Calculations on tetragonal La2BCO2 [I4mm] with r2SCAN yield a V/N of 17.7 Å³/atom.

With r2SCAN+rVV10, we obtain for monoclinic K3AuTe2 [C2/c] a V/N of 37.9 Å³/atom.

With r2SCAN+rVV10, we obtain for Ba2CaI6 [Immm] a V/N of 44.0 Å³/atom.

With r2SCAN+rVV10, we obtain for monoclinic CeCI [C2/m] a V/N of 26.5 Å³/atom.

With PBE, we obtain for B-Nb2O5 (nonmagnetic calculation) a V/N of 12.5 Å³/atom. Experiment gives Nb2O5 (C2/c) a volume of 11.91 Å³/atom (diffraction).

Calculations on orthorhombic BiI3 [Imm2] with r2SCAN+rVV10 yield a V/N of 43.0 Å³/atom. In experiments on BiI3 (R-3), the volume is 42.23 Å³/atom (diffraction).

With r2SCAN+rVV10, we obtain for tetragonal K4CuO4 [I4/m] a V/N of 17.2 Å³/atom.

With r2SCAN, we obtain for tetragonal Pt3Ag [I4/mmm] a V/N of 15.7 Å³/atom. When Pt3Ag (Pm-3m) is measured, the volume is 14.83 Å³/atom (diffraction).

Calculations on tetragonal AlPN2 [P-4m2] with PBE+D3(BJ) yield a V/N of 10.8 Å³/atom.

Calculations on SrLa4Ti4O15 [P3c1] with r2SCAN yield a V/N of 12.3 Å³/atom.

With r2SCAN, we obtain for orthorhombic Sc2ZrSi2 [Pmc21] (nonmagnetic calculation) a V/N of 19.0 Å³/atom.

With r2SCAN, we obtain for NaSrLaF6 [P3] a V/N of 14.1 Å³/atom.

Calculations on tetragonal AcAl2Si2 [I4/mmm] with r2SCAN yield a V/N of 20.7 Å³/atom.

With r2SCAN, we obtain for hexagonal LaMgTl [P-62m] a V/N of 28.6 Å³/atom. In experiments on it, the volume is 28.07 Å³/atom (diffraction).

Calculations on rock-salt TiN [Fm-3m] (-3.6% uniaxial strain along [110]) with GFN1-xTB (tight binding) yield a V/N of 9.0 Å³/atom. Experiment gives unstrained TiN (Fm-3m) a volume of 9.51 Å³/atom (diffraction).

Calculations on trigonal SrCa2Mg6N6 [P-3m1] with r2SCAN yield a V/N of 13.5 Å³/atom.

Calculations on hexagonal PtGe [P63mc] with optB88-vdW yield a V/N of 18.5 Å³/atom. Experimentally, PtGe (Pnma) has a volume of 16.08 Å³/atom (diffraction).

With PET-OMAD-S (machine-learned potential), we obtain for tetragonal WSiC2 [P-4m2] a V/N of 11.6 Å³/atom.

Calculations on cubic ZnIn2 [Fm-3m] with PBEsol yield a V/N of 22.9 Å³/atom.

With r2SCAN, we obtain for orthorhombic MnPtSi [Pnma] (nonmagnetic calculation) a V/N of 12.6 Å³/atom.

With r2SCAN, we obtain for Ti3Fe3C [P4/mmm] a V/N of 12.5 Å³/atom.

Calculations on monoclinic MnPO4 [C2/c] with r2SCAN yield a V/N of 11.0 Å³/atom.

With PET-OMat-S (machine-learned potential), we obtain for CaF2-type PtGa2 (under 2 GPa pressure) a V/N of 17.8 Å³/atom. In experiments on PtGa2 (Fm-3m) at ambient pressure, the volume is 17.21 Å³/atom (diffraction).

Calculations on triclinic RbI2 [P-1] with rev-vdW-DF2 yield a V/N of 46.9 Å³/atom.